Computed values

formula	space group	case	functional	remark	result	observed
Ga2Pt3Pd3	Pmmm	-	DFT-r2SCAN	-	L* 84; CIELAB red-green coordinate a* -1; b* 2; CIELAB chroma C* 2	-
kagome SnFe	-	-	DFT-r2SCAN	-	calculated Eg (with SOC) 0.00 eV	band gap = 0 eV (metallic, no gap)
Y4N2S3	C2/m	-	DFT-r2SCAN	-	√⟨u_a²⟩ of S at 298 K 0.081 Å; RMS atomic displacement (S, b axis, 298 K) 0.075 Å; √⟨u_c²⟩ of S at 298 K 0.084 Å	-
InAuCuMg	F-43m	-	DFT-r2SCAN	-	mean Mg Bader volume 5.8 Å^3; mean Cu Bader volume 17.4 Å^3; mean Au Bader volume 26.8 Å^3; mean In Bader volume 18.8 Å^3	-
MgPtAuZn	I-4m2	-	DFT-r2SCAN	-	400–700 nm absorption cross section per volume of a sphere in water in the small-particle limit 22 μm²/μm³; 700–1350 nm absorption cross section per volume of a sphere in water in the small-particle limit 3.7 μm²/μm³	-
Hg2Cd3SeTe4	R3m	-	N12-SX	-	calculated minimum direct band gap 0.543 eV	-
Lu2Ba2O5	P4/mmm	-	DFT-r2SCAN	-	lattice parameter along the a axis 4.307 Å; c lattice constant 8.329 Å; density 7.572 g/cm3; mean nearest-neighbor separation 2.302 Å; minimum first-shell distance around Ba 2.791 Å; longest Ba–neighbour distance in the first coordination sphere 3.217 Å	-
C16H11BrO	Pc	-	r2SCAN+rVV10	-	energy above the hull (EAH) 199 meV atom⁻¹; cohesion energy 5.32 eV/atom; density 1.68 g/cm3	-
ReNb2ZrS8	P3m1	+1.6% biaxial strain parallel to (0001), zero out-of-plane strain	HISS	-	calculated band gap Eg 0.00 eV	-
PdCoSi4(11-20) surface	R-3m	7.7 Å slab	optB88-vdW	doubtful: it includes the strain energy of another functional's geometry	surface energy per unit area 1.27 J/m²	-
ZnMgAgF5	C2/c	-	DFT-r2SCAN	-	density 4.62 g/cm3; decomposition energy (negative if stable) 64 meV atom⁻¹; cohesion energy 3.93 eV/atom	-
La2O2Te(101)/Bi2Se3(0001)	-	-	r2SCAN+rVV10	-	work of separation (WoS) 0.45 J/m²; shortest interfacial contact distance 3.23 Å	-
CuPd8	I4/mmm	-	DFT-r2SCAN	-	bulk modulus B 177 GPa	-
C10H8Br2Cl2As2Pt	P-1	-	HSE06+D3(BJ)	-	calculated minimum direct band gap 2.155 eV	-
Sr7ZrB6O18	R-3	Zr antisite on the Sr site, 3a site (0, 0, 0), most favorable growth conditions for the defect	r2SCAN with HSE06 band edges	-	formation energy with the Fermi level at midgap -1.02 eV	-
ZnBaOSe	P63mc	-	r2SCAN shifted to the HSE06 gap	-	E_onset (direct absorption, α = 1/μm) 3.09 eV; calculated offset of the absorption onset above the band gap 0.01 eV; E_onset (direct absorption, α = 10/μm) 3.48 eV; absorption coefficient at 589 nm from direct transitions 0.00 per μm; ideal solar cell efficiency for a 0.5 μm thick absorber with direct absorption only 3.6 %	-